Li's ionization energy is 5.39 eV.

The measured ionization energy of Be is 9.32 eV.